Simulation summary

## YSc₂Fe in P4/mmm, no. 123
DFT-r2SCAN results
saturation magnetisation μ_0M_s: 0.080 T
spin polarisation P(EF): -19 %

## Ce₄CIBr₄ in C2/m, no. 12
r2SCAN+U results
saturation magnetisation μ_0M_s: 0.066 T
spin polarisation P(EF): 2 %

## Tl₂CaFeF₆ in I4/mmm, no. 139
r2SCAN+U results
saturation magnetisation μ_0M_s: 0.29 T

## KCuMnBr5 in C2/c
r2SCAN+U+rVV10 results
saturation magnetisation μ_0M_s: 0.20 T
spin polarisation P(EF): 100 %

## Cu₃FeS₄ in P-43m, no. 215
DFT-r2SCAN results
saturation magnetisation μ_0M_s: 0.23 T
spin polarisation P(EF): 98 %

## Na₃Tl₃VCl₈ in R-3m, no. 166
r2SCAN+U+rVV10 results
saturation magnetisation μ_0M_s: 0.086 T

## EuNH in Pnma
DFT-r2SCAN results
saturation magnetisation μ_0M_s: 2.12 T
spin polarisation P(EF): 84 %

## Tl3CePu2S6 in C2/m
r2SCAN+rVV10 results
saturation magnetisation μ_0M_s: 0.39 T

## FeCuSb in P4/nmm, no. 129
DFT-r2SCAN results
saturation magnetisation μ_0M_s: 0.63 T
spin polarisation P(EF): -22 %
expt.: saturation moment per atom 0.5667 μB (polycrystal, 2 K, SQUID magnetometry)

## WCo7 in P-6m2
DFT-r2SCAN results
saturation magnetisation μ_0M_s: 1.15 T
spin polarisation P(EF): -50 %

## KNpSnBr₆ in P-31c, no. 163
r2SCAN+rVV10 results
saturation magnetisation μ_0M_s: 0.14 T

## Rb₃Sc₂CrTe₆ in C2/m, no. 12
r2SCAN+rVV10 results
saturation magnetisation μ_0M_s: 0.089 T